Simulation summary

Compound & Space group & Case & Method & Result & experimental value \\
\hline
B11 TiAu & - & - & DFT (r2SCAN) & a 3.325 Å; cell length c 6.087 Å; density 12.08 g/cm³; average distance from each atom to its closest neighbor 2.719 Å; minimum first-shell distance around Ti 2.719 Å; largest Ti–ligand distance in the first coordination shell 3.325 Å & a = 3.335, c = 6.028 Å \\
SrAu$_2$AgGe & Imm2, No. 44 & - & DFT (r2SCAN) & a 4.545 Å; b lattice parameter 4.584 Å; cell length c 10.67 Å; density 9.887 g/cm³; average distance from each atom to its closest neighbor 2.703 Å & - \\
NbPt2 & Immm & -0.8% biaxial strain in the (001) plane & DFT (r2SCAN) & a 2.784 Å; b lattice parameter 3.938 Å; cell length c 8.575 Å; density 17.06 g/cm³; average distance from each atom to its closest neighbor 2.784 Å; minimum first-shell distance around Nb 2.784 Å & NbPt2 (Immm): a = 2.801, b = 3.951, c = 8.459 Å (diffraction, on the paper's own axes) \\
B2 ScAl & - & - & DFT (PBEsol) & a 3.346 Å & a = 3.45 Å (CsCl type, 298 K) \\
monoclinic potassium chlorate & - & - & B3LYP & a 4.684 Å; b lattice parameter 5.754 Å; cell length c 7.402 Å; angle between the a and c axes 110.25 degrees & a = 4.657, b = 5.591, c = 7.099 Å (single crystal, single-crystal X-ray diffraction, on the paper's own axes) \\
HfZr$_2$SiC$_4$ & P3m1, No. 156 & - & DFT (r2SCAN) & a 3.461 Å; cell length c 11.44 Å & - \\
InAl$_3$BAs$_5$ & R3m, No. 160 & - & DFT (r2SCAN) & a 3.961 Å; cell length c 48.99 Å; density 4.350 g/cm³; average distance from each atom to its closest neighbor 2.368 Å; minimum first-shell distance around As 2.078 Å; largest As–ligand distance in the first coordination shell 2.618 Å & - \\
lanthanum niobate (LaNbO$_4$) & Cmc2$_1$, No. 36 & - & hybrid DFT (HSE06) & a 3.925 Å; b lattice parameter 14.68 Å; cell length c 5.669 Å; density 6.013 g/cm³; average distance from each atom to its closest neighbor 2.008 Å; minimum interatomic distance 1.862 Å & LaNbO4 (monoclinic, C2/c): density = 5.906 g/cm³ (powder, X-ray density, XRD unit cell) \\
ZrSn2S5Se & Cm & - & r²SCAN+rVV10 & a 13.64 Å; b lattice parameter 3.682 Å; cell length c 8.833 Å; density 4.409 g/cm³; average distance from each atom to its closest neighbor 2.568 Å; conventional unit cell angle β 105.4 degrees & - \\
KSbI$_4$ & C2/m, No. 12 & +0.75% (100) biaxial strain & HSE06+D3 & a 14.00 Å; b lattice parameter 4.496 Å; cell length c 8.771 Å; density 4.141 g/cm³; average distance from each atom to its closest neighbor 3.101 Å; minimum first-shell distance around I 2.996 Å & - \\
Y$_7$Ni$_2$TeSe & Imm2, No. 44 & +1% axial strain in the [001] direction & DFT (r2SCAN) & a 3.848 Å; b lattice parameter 15.33 Å; cell length c 9.605 Å; density 5.546 g/cm³; average distance from each atom to its closest neighbor 2.899 Å; minimum first-shell distance around Se 3.014 Å & - \\
siderite (iron carbonate) & - & - & PBE0 & a 4.690 Å; cell length c 15.447 Å & a = 4.691, c = 15.379 Å (calcite type) \\
La$_2$RhPt$_3$Sn$_4$ & P-4m2, No. 115 & under 4 GPa pressure & DFT (r2SCAN) & a 4.511 Å; cell length c 10.72 Å; density 10.97 g/cm³; average distance from each atom to its closest neighbor 2.783 Å; minimum first-shell distance around Rh 2.631 Å; largest Rh–ligand distance in the first coordination shell 2.631 Å & - \\
PH$_2$F$_3$ & Cmcm, No. 63 & under 1 GPa pressure & HSE06+D3 & a 5.630 Å; b lattice parameter 7.690 Å; cell length c 6.046 Å; density 2.283 g/cm³; average distance from each atom to its closest neighbor 1.495 Å; minimum first-shell distance around H 1.379 Å & - \\
Hg$_4$MgSe$_4$Te & Imm2, No. 44 & - & DFT (r2SCAN) & a 4.423 Å; b lattice parameter 4.423 Å; cell length c 30.84 Å; density 6.991 g/cm³; average distance from each atom to its closest neighbor 2.671 Å & - \\
Ga$_8$As$_5$SeSb$_2$ & P1, No. 1 & close dopant pair & DFT (r2SCAN) & a 10.07 Å; b lattice parameter 10.08 Å; cell length c 10.16 Å; minimum Se–Se separation 4.165 Å & - \\
MnGa2 & P4/mmm & - & DFT (r2SCAN) & a 4.316 Å; cell length c 2.620 Å; density 6.612 g/cm³; average distance from each atom to its closest neighbor 2.525 Å & - \\
CrB-type HfPt & - & - & PBE+D3 & a 3.345 Å; b lattice parameter 10.276 Å; cell length c 4.293 Å & - \\
TiMo$_2$RuN$_4$ & P-3m1, No. 164 & F substituting for N (next to 3 Mo and 3 Ru), 1 of 16 replaced & DFT (r2SCAN) & a 2.872 Å; cell length c 11.28 Å; average distance from the dopant site to its 6 nearest neighbors 2.335 Å; volume change per atom 2.142 % & - \\
double perovskite Ba$_2$EuSbO$_6$ & - & - & RPBE & a 8.677 Å & a = 8.489 Å \\
Sr$_2$CaNi$_7$B$_2$ & C2/m, No. 12 & - & DFT (r2SCAN) & a 8.976 Å; b lattice parameter 5.180 Å; cell length c 7.817 Å & - \\
RuAl$_2$ & I4/mmm, No. 139 & - & DFT (r2SCAN) & a 3.121 Å; cell length c 8.439 Å; density 6.262 g/cm³; average distance from each atom to its closest neighbor 2.584 Å; minimum first-shell distance around Ru 2.584 Å; largest Ru–ligand distance in the first coordination shell 3.121 Å & RuAl2 (Fddd): density = 6.206 g/cm³ (X-ray) \\
Zr2MoRh & P4/mmm & - & DFT (r2SCAN) & a 3.307 Å; cell length c 6.609 Å & - \\
MnCoPd2Ni8 & I4mm & - & DFT (r2SCAN) & a 3.631 Å; cell length c 21.18 Å; density 9.472 g/cm³; average distance from each atom to its closest neighbor 2.479 Å & - \\